Calculated properties

CsFeS2 (space group Immm)
functional: r2SCAN+rVV10
phonon cut-off frequency ν_max: 401 cm⁻¹
frequency of the highest longitudinal optical (LO) mode at the Γ point: 398 cm⁻¹
DOS-weighted average phonon frequency ωav: 180 cm⁻¹
first-moment Debye temperature: 345 K
maximum phonon gap width Δω_max: 47 cm⁻¹
ZPE: 33.5 meV per atom

MoSeS (space group P-6m2)
functional: r2SCAN+rVV10
phonon cut-off frequency ν_max: 461 cm⁻¹
DOS-weighted average phonon frequency ωav: 248 cm⁻¹
first-moment Debye temperature: 477 K
maximum phonon gap width Δω_max: 32 cm⁻¹
ZPE: 46.2 meV per atom
specific heat capacity at constant volume cV (T = 298 K): 0.317 J/(g K)

La2CuFeO6 (space group R-3)
functional: r2SCAN+U
remark: may be too low, without LO-TO splitting
phonon cut-off frequency ν_max: 633 cm⁻¹

CePtBi (space group F-43m)
functional: r2SCAN+rVV10
remark: may be too low, without LO-TO splitting
phonon cut-off frequency ν_max: 152 cm⁻¹

LiBeN (space group P2_1/c)
functional: DFT (r2SCAN)
phonon cut-off frequency ν_max: 1145 cm⁻¹
frequency of the highest longitudinal optical (LO) mode at the Γ point: 1145 cm⁻¹
DOS-weighted average phonon frequency ωav: 547 cm⁻¹
first-moment Debye temperature: 1050 K
maximum phonon gap width Δω_max: 0 cm⁻¹
ZPE: 101.8 meV per atom

Ca2SnVO6 (space group P2_1/c)
functional: r2SCAN+U
phonon cut-off frequency ν_max: 759 cm⁻¹
DOS-weighted average phonon frequency ωav: 346 cm⁻¹
first-moment Debye temperature: 663 K
maximum phonon gap width Δω_max: 83 cm⁻¹
ZPE: 64.3 meV per atom
specific heat capacity at constant volume cV (T = 298 K): 0.563 J/(g K)

GaTiSbO6 (space group P4_2nm)
functional: DFT (r2SCAN)
phonon cut-off frequency ν_max: 805 cm⁻¹
DOS-weighted average phonon frequency ωav: 400 cm⁻¹
first-moment Debye temperature: 767 K
maximum phonon gap width Δω_max: 0 cm⁻¹
ZPE: 74.3 meV per atom
specific heat capacity at constant volume cV (T = 298 K): 0.486 J/(g K)

BaIr2P2 (space group I4/mmm)
functional: DFT (r2SCAN)
phonon cut-off frequency ν_max: 433 cm⁻¹
DOS-weighted average phonon frequency ωav: 190 cm⁻¹
first-moment Debye temperature: 364 K
maximum phonon gap width Δω_max: 121 cm⁻¹
ZPE: 35.3 meV per atom
specific heat capacity at constant volume cV (T = 298 K): 0.195 J/(g K)
experiment: Debye temperature 292 K (ThCr2Si2-type tetragonal, ceramic, calorimetric, low-temperature specific heat)

Y4N2Te2S (space group C2/m)
functional: DFT (r2SCAN)
phonon cut-off frequency ν_max: 670 cm⁻¹
frequency of the highest longitudinal optical (LO) mode at the Γ point: 670 cm⁻¹
DOS-weighted average phonon frequency ωav: 221 cm⁻¹
first-moment Debye temperature: 424 K
maximum phonon gap width Δω_max: 53 cm⁻¹
ZPE: 41.1 meV per atom

L21 Ni2HfGa
functional: DFT (r2SCAN)
phonon cut-off frequency ν_max: 209 cm⁻¹
DOS-weighted average phonon frequency ωav: 145 cm⁻¹
first-moment Debye temperature: 277 K
maximum phonon gap width Δω_max: 0 cm⁻¹
ZPE: 26.9 meV per atom
specific heat capacity at constant volume cV (T = 298 K): 0.261 J/(g K)

antifluorite Rh2P
functional: DFT (r2SCAN)
phonon cut-off frequency ν_max: 420 cm⁻¹
DOS-weighted average phonon frequency ωav: 229 cm⁻¹
first-moment Debye temperature: 440 K
maximum phonon gap width Δω_max: 58 cm⁻¹
ZPE: 42.7 meV per atom
specific heat capacity at constant volume cV (T = 298 K): 0.282 J/(g K)

Mg(H2PO4)2·2H2O (space group P2_1/c)
functional: r2SCAN+rVV10
phonon cut-off frequency ν_max: 3430 cm⁻¹
frequency of the highest longitudinal optical (LO) mode at the Γ point: 3430 cm⁻¹
DOS-weighted average phonon frequency ωav: 939 cm⁻¹
first-moment Debye temperature: 1802 K
maximum phonon gap width Δω_max: 1245 cm⁻¹
ZPE: 174.7 meV per atom

Bi2O2S (space group Pnnm)
functional: DFT (r2SCAN)
phonon cut-off frequency ν_max: 546 cm⁻¹
DOS-weighted average phonon frequency ωav: 214 cm⁻¹
first-moment Debye temperature: 410 K
maximum phonon gap width Δω_max: 0 cm⁻¹
ZPE: 39.7 meV per atom
specific heat capacity at constant volume cV (T = 298 K): 0.230 J/(g K)

BaCuTeO6 (space group P312)
functional: DFT (r2SCAN)
phonon cut-off frequency ν_max: 698 cm⁻¹
frequency of the highest longitudinal optical (LO) mode at the Γ point: 696 cm⁻¹
DOS-weighted average phonon frequency ωav: 355 cm⁻¹
first-moment Debye temperature: 680 K
maximum phonon gap width Δω_max: 60 cm⁻¹
ZPE: 65.9 meV per atom

CsCl-type RuAl
functional: DFT (r2SCAN)
phonon cut-off frequency ν_max: 359 cm⁻¹
DOS-weighted average phonon frequency ωav: 239 cm⁻¹
first-moment Debye temperature: 459 K
maximum phonon gap width Δω_max: 66 cm⁻¹
ZPE: 44.5 meV per atom
specific heat capacity at constant volume cV (T = 298 K): 0.345 J/(g K)

AgMoF6 (space group P-1)
functional: r2SCAN+U
phonon cut-off frequency ν_max: 708 cm⁻¹
frequency of the highest longitudinal optical (LO) mode at the Γ point: 708 cm⁻¹

Cu2Te2O5Cl2 (space group P-4)
functional: DFT (r2SCAN)
phonon cut-off frequency ν_max: 772 cm⁻¹
frequency of the highest longitudinal optical (LO) mode at the Γ point: 766 cm⁻¹
DOS-weighted average phonon frequency ωav: 292 cm⁻¹
first-moment Debye temperature: 561 K
maximum phonon gap width Δω_max: 78 cm⁻¹
ZPE: 54.3 meV per atom

Dy3BeCrS7 (space group P6_3)
functional: DFT (r2SCAN)
phonon cut-off frequency ν_max: 556 cm⁻¹
frequency of the highest longitudinal optical (LO) mode at the Γ point: 546 cm⁻¹
DOS-weighted average phonon frequency ωav: 230 cm⁻¹
first-moment Debye temperature: 442 K
maximum phonon gap width Δω_max: 152 cm⁻¹
ZPE: 42.8 meV per atom

TlSc3(BO3)4 (space group R32)
functional: DFT (r2SCAN)
phonon cut-off frequency ν_max: 1407 cm⁻¹
frequency of the highest longitudinal optical (LO) mode at the Γ point: 1388 cm⁻¹
DOS-weighted average phonon frequency ωav: 519 cm⁻¹
first-moment Debye temperature: 997 K
maximum phonon gap width Δω_max: 190 cm⁻¹
ZPE: 96.6 meV per atom

Mn4SiO4(TeO3)Br2 (space group P2_1/m)
functional: r2SCAN+U+rVV10
phonon cut-off frequency ν_max: 965 cm⁻¹
frequency of the highest longitudinal optical (LO) mode at the Γ point: 965 cm⁻¹
DOS-weighted average phonon frequency ωav: 322 cm⁻¹
first-moment Debye temperature: 617 K
maximum phonon gap width Δω_max: 106 cm⁻¹
ZPE: 59.8 meV per atom

GeSiS3 (space group P2_1/c)
functional: r2SCAN+rVV10
phonon cut-off frequency ν_max: 626 cm⁻¹
frequency of the highest longitudinal optical (LO) mode at the Γ point: 625 cm⁻¹
DOS-weighted average phonon frequency ωav: 254 cm⁻¹
first-moment Debye temperature: 487 K
maximum phonon gap width Δω_max: 54 cm⁻¹
ZPE: 47.2 meV per atom

pyrochlore La2Hf2O7 (space group Fd-3m)
functional: DFT (r2SCAN)
phonon cut-off frequency ν_max: 760 cm⁻¹
DOS-weighted average phonon frequency ωav: 308 cm⁻¹
first-moment Debye temperature: 591 K
maximum phonon gap width Δω_max: 61 cm⁻¹
ZPE: 57.3 meV per atom
specific heat capacity at constant volume cV (T = 298 K): 0.297 J/(g K)

Cu
functional: DFT (r2SCAN)
phonon cut-off frequency ν_max: 259 cm⁻¹
DOS-weighted average phonon frequency ωav: 172 cm⁻¹
first-moment Debye temperature: 330 K
maximum phonon gap width Δω_max: 0 cm⁻¹
ZPE: 32.0 meV per atom
specific heat capacity at constant volume cV (T = 298 K): 0.369 J/(g K)
experiment: Debye temperature 340 K (fcc)

ScNb3(PO4)6 (space group R3)
functional: DFT (r2SCAN)
phonon cut-off frequency ν_max: 1299 cm⁻¹
frequency of the highest longitudinal optical (LO) mode at the Γ point: 1299 cm⁻¹
DOS-weighted average phonon frequency ωav: 504 cm⁻¹
first-moment Debye temperature: 967 K
maximum phonon gap width Δω_max: 235 cm⁻¹
ZPE: 93.8 meV per atom

ilmenite NaBiO3
functional: DFT (r2SCAN)
phonon cut-off frequency ν_max: 582 cm⁻¹
frequency of the highest longitudinal optical (LO) mode at the Γ point: 581 cm⁻¹
DOS-weighted average phonon frequency ωav: 308 cm⁻¹
first-moment Debye temperature: 591 K
maximum phonon gap width Δω_max: 67 cm⁻¹
ZPE: 57.3 meV per atom

Yb4Mg4Fe3H22 (space group P-43m)
functional: DFT (r2SCAN)
remark: has imaginary modes; may be too low, without LO-TO splitting
phonon cut-off frequency ν_max: 1888 cm⁻¹

LiY2Ti2O5S2 (space group Immm)
functional: DFT (r2SCAN)
remark: may be too low, without LO-TO splitting
phonon cut-off frequency ν_max: 659 cm⁻¹

Mg4VO5 (space group I4/m)
functional: r2SCAN+U
phonon cut-off frequency ν_max: 684 cm⁻¹
DOS-weighted average phonon frequency ωav: 388 cm⁻¹
first-moment Debye temperature: 745 K
maximum phonon gap width Δω_max: 0 cm⁻¹
ZPE: 72.2 meV per atom
specific heat capacity at constant volume cV (T = 298 K): 0.815 J/(g K)

ordered Ba0.5Sr0.5Ga2O4 (space group Imm2)
functional: DFT (r2SCAN)
phonon cut-off frequency ν_max: 819 cm⁻¹
frequency of the highest longitudinal optical (LO) mode at the Γ point: 819 cm⁻¹
DOS-weighted average phonon frequency ωav: 340 cm⁻¹
first-moment Debye temperature: 652 K
maximum phonon gap width Δω_max: 48 cm⁻¹
ZPE: 63.2 meV per atom

Sc3FeC4 (space group Immm)
functional: DFT (r2SCAN)
phonon cut-off frequency ν_max: 1049 cm⁻¹
DOS-weighted average phonon frequency ωav: 412 cm⁻¹
first-moment Debye temperature: 790 K
maximum phonon gap width Δω_max: 305 cm⁻¹
ZPE: 76.6 meV per atom
specific heat capacity at constant volume cV (T = 298 K): 0.605 J/(g K)

CoFeAlO4 (space group P4122)
functional: r2SCAN+U
phonon cut-off frequency ν_max: 725 cm⁻¹
DOS-weighted average phonon frequency ωav: 400 cm⁻¹
first-moment Debye temperature: 768 K
maximum phonon gap width Δω_max: 0 cm⁻¹
ZPE: 74.5 meV per atom
specific heat capacity at constant volume cV (T = 298 K): 0.617 J/(g K)

SrZnO2 (space group P3_121)
functional: DFT (r2SCAN)
phonon cut-off frequency ν_max: 646 cm⁻¹
frequency of the highest longitudinal optical (LO) mode at the Γ point: 645 cm⁻¹
DOS-weighted average phonon frequency ωav: 267 cm⁻¹
first-moment Debye temperature: 512 K
maximum phonon gap width Δω_max: 119 cm⁻¹
ZPE: 49.7 meV per atom